Calculated properties

PBEsol on HSE06 bands+SOC predicts that Ga2AlN3 in P3m1, No. 156 (+3% isotropic strain within the (0001) plane) has an isotropic average of the electron mobility at room temperature of 1492 cm² V⁻¹ s⁻¹, an average electron mobility in the strained plane at room temperature of 1604 cm² V⁻¹ s⁻¹, a 300 K electron mobility, perpendicular to the plane of strain of 1266 cm² V⁻¹ s⁻¹, an isotropically averaged hole mobility (T = 300 K) of 105.2 cm² V⁻¹ s⁻¹, a mean mobility of holes parallel to the strained plane at room temperature of 38.85 cm² V⁻¹ s⁻¹ and an out-of-plane hole mobility at room temperature (normal to the strain plane) of 237.8 cm² V⁻¹ s⁻¹. PBEsol gives MnFe2Co in P4mm, No. 99 (remark: without LO-TO splitting) a highest optical phonon frequency at Γ of 305 1/cm. PBEsol gives TiO2 (titanium(IV) oxide) in P3_221, No. 154 (+0.8% isotropic strain within the (0001) plane) a calculated minimum direct energy gap of 3.397 eV. In experiments on unstrained TiO2 (anatase, I41/amd), the smallest direct gap is 3.5 eV. PBEsol predicts that alpha-trimagnesium diantimonide (-1.5% isotropic strain within the (0001) plane) has a mean atomic volume of 25.3 Å³ per atom. Measurements on unstrained Mg3Sb2 (P-3m1) find a volume of 26.18 Å³/atom (diffraction). r2SCAN gives Mg2Cr5S7 in Cm, No. 8 a ρ of 3.73 g cm⁻³, a formation energy ΔEcp relative to the most competing phases of 69 meV per atom, a cohesive energy per atom of 4.02 eV/atom and a DOS at the Fermi level of 0.18 per eV per atom. vdW-DF-cx gives AcTe3S in P4/nmm, No. 129 an E_form of -1.07 eV/atom. rVV10 predicts that Hg5O2 in P-1 has a mean atomic volume of 21.1 Å³ per atom. PBE predicts that CsAlO2 (caesium aluminate) in Fd-3m, No. 227 has an E_form of -2.49 eV/atom.